Calculated properties

* VBrF2 (space group C2/m): r2SCAN+U+rVV10 volume 18.0 Å³ per atom
* TiSeS (space group P-4m2): rev-vdW-DF2 volume 25.7 Å³ per atom
* Cs3NaTh2S6 (space group C2/m, #12): r2SCAN+rVV10 volume 31.1 Å³ per atom
* NaTc3As2 (space group C2/m): r2SCAN volume 18.1 Å³ per atom
* LaRhPtIn (space group P-6m2, #187): r2SCAN volume 21.5 Å³ per atom
* BaSrAuAs (space group F-43m, #216): r2SCAN volume 29.8 Å³ per atom
* PdPtF6 (space group R-3, #148), under uniaxial strain of +0.5% in the [0001] direction: r2SCAN volume 13.2 Å³ per atom [measured: unstrained PdPtF6 (R-3): volume = 13.11 Å³/atom (diffraction)]
* FeAuBi3 (space group P21/m, #11): PBEsol volume 24.1 Å³ per atom
* BaSrAgBi (space group F-43m, #216), under biaxial strain of +1% in the (111) plane: PET-OMAD-S (machine-learned potential) volume 33.9 Å³ per atom
* C2Cl3N (space group P21/c, #14), 1.5 GPa: rVV10 volume 18.2 Å³ per atom
* In2Al2PSbAs2 (space group Pm): mBEEF volume 26.3 Å³ per atom
* K4Sr2SiP4 (space group Cc, #9): r2SCAN+rVV10 volume 28.4 Å³ per atom
* LaRhPdSb2 (space group P4/nmm, #129): r2SCAN volume 22.3 Å³ per atom
* Na2LiRhH6 (space group P-3m1, #164): PBEsol volume 11.4 Å³ per atom
* Mg5Co6Al (space group Immm): MACE-MPA-0 (machine-learned potential) volume 13.8 Å³ per atom
* In4AsSb3 (space group R3m, #160): r2SCAN volume 33.5 Å³ per atom